Simulation summary

| Compound | Space group | Case | Theory | Remark | Volume [Å³/atom] | measured |
|---|---|---|---|---|---|---|
| GeAs<sub>2</sub>Te<sub>4</sub> | P4<sub>2</sub>/m, No. 84 | - | r2SCAN+rVV10 | - | 34 | - |
| Fe<sub>2</sub>Mn<sub>3</sub>Pd<sub>4</sub> | C2/m, No. 12 | - | PET-OMat-S (machine-learned potential) | not the ground state | 14 | - |
| CsRb<sub>3</sub>H<sub>4</sub>Se<sub>4</sub> | P1, No. 1 | [100] axis strained uniaxially by -1% | PET-OMat-S (machine-learned potential) | - | 32 | - |
| Al<sub>5</sub>As<sub>2</sub>Sb<sub>3</sub> | R3m, No. 160 | - | vdW-DF-cx | - | 27 | - |
| Mo<sub>3</sub>TcO<sub>11</sub> | Cm, No. 8 | - | r2SCAN+U | - | 15 | - |
| Al<sub>2</sub>RhSe<sub>5</sub> | Cmcm, No. 63 | - | r2SCAN+rVV10 | - | 25 | - |
| K3Ag3SbAs | R3m | at 6 GPa | r2SCAN+SOC | - | 25 | - |
| W2MoSe6 | P-6m2 | at 1.5 GPa | HSE06+D3 | - | 20 | - |
| LiNiCuSn | F-43m | - | r2SCAN+rVV10 | - | 14 | - |
| CsCuMn<sub>2</sub>I<sub>8</sub> | P-3, No. 147 | - | r2SCAN+U+rVV10 | - | 37 | - |
| MoPt5Cu4 | P4/mmm | -1% biaxial strain in the (001) plane | SevenNet-0 (machine-learned potential) | - | 14 | - |
| Ag<sub>2</sub>ScInSe<sub>4</sub> | I-4, No. 82 | - | r2SCAN+rVV10 | - | 27 | - |
| CdPo | F-43m | - | HSE06+D3 | - | 36 | volume = 37.01 Å³/atom (diffraction) |
| BaMg2O3 | P-3m1 | - | r²SCAN | - | 13 | - |
| HfNbTa2Ge2 | Cmcm | - | optB88-vdW | - | 18 | - |
| Cd3Zn2Se3Te2 | Cm | - | MACE-MPA-0+D3(BJ) (machine-learned potential) | - | 29 | - |